For arsenic (As), the first ionization energy is 944 kJ/mol. Selenium (Se)'s first ionization energy is 941 kJ/mol. In the gas phase, bromine (Br) has a first ionization energy of 1140 kJ/mol as a free atom. For krypton (Kr), the first ionization energy is 1351 kJ/mol.